First-principles data

zinc-blende InP [F-43m]; GGA-PBEsol; V/N 25 Å³/atom; vs observed: volume 25.41 Å³/atom (diffraction)
hexagonal Pb$_{15}$Nb$_{2}$Se$_{3}$ [P-6m2, no. 187]; r²SCAN; V/N 29 Å³/atom
tetragonal Ru$_{2}$AcGe$_{2}$ [I4/mmm, no. 139]; GGA-PBEsol; room-temperature resistivity 16 μΩ-cm
orthorhombic CrAgLiO$_{4}$ [Cmcm, no. 63]; HSE; computed smallest direct gap 2.57 eV
CoFe2CrO6 [R3]; r²SCAN+U; largest site-resolved magnetic moment 3.91 μB; magnetization 0.84 T; magnetic energy difference ΔE = E$_{other}$ − E$_{FM}$ (lowest-energy other order) -96.4 meV per magnetic atom
monoclinic Au$_{2}$Se$_{4}$O$_{11}$ [C2/c, no. 15]; r²SCAN+rVV10; density ρ 5.93 g cm⁻³; signed distance to the hull of all other phases (positive above) -17 meV atom⁻¹; cohesive energy E$_{c}$ 3.54 eV/atom
rhombohedral Ba$_{2}$NI [R-3m, no. 166]; HSE; computed smallest direct gap 1.92 eV
tetragonal Ni$_{6}$FeMn [P4/mmm, no. 123], (001) plane strained biaxially by +1.5%, remaining dimensions unchanged; GGA-PBE; net spin moment 1.2 μ_B/atom
orthorhombic WB$_{6}$ [C222$_{1}$, no. 20]; GGA-PBE; V/N 8 Å³/atom
rhombohedral LiMnPO$_{4}$·6H$_{2}$O [R3, no. 146], compare: mixture; RPBE against the same mixture; RPBE reaction energy for formation from the competing phases 43 meV atom⁻¹
hexagonal GaYMg [P-62m, no. 189], (10-10) surface plane, t$_{film}$ = 18.5 Å; GGA-PBEsol; WF 3.2 eV
tetragonal Na$_{4}$OI$_{2}$ [I4/mmm, no. 139]; r²SCAN+rVV10; V/N 24 Å³/atom; vs observed: volume 25.03 Å³/atom (diffraction)
orthorhombic CuGdBaTe$_{3}$ [Cmcm, no. 63]; GGA-PBE; largest site-resolved magnetic moment 6.89 μB; magnetization 0.00 T; magnetic energy difference ΔE = E$_{other}$ − E$_{FM}$ (lowest-energy other order) -4 meV per magnetic atom
hexagonal NbRbS$_{2}$ [P6$_{3}$/mmc, no. 194]; r²SCAN; 1/ε$_{∞}$ − 1/ε_0 entering the cooling rate 0.0165
fcc Ag; GGA-PBEsol; Fermi velocity averaged over the Fermi surface 14.12 10⁵ m/s; orientationally averaged unscreened plasma frequency 9.216 eV; directionally averaged resistivity–mean free path product 8.323 10⁻¹⁶ Ω m²; vs observed: plasma energy 9 eV
monoclinic Cu$_{2}$PdNiSr$_{4}$ [Pm, no. 6]; r²SCAN; density ρ 4.28 g cm⁻³; signed distance to the hull of all other phases (positive above) 19 meV atom⁻¹; cohesive energy E$_{c}$ 3.16 eV/atom; N(E$_{F}$) 0.68 per eV per atom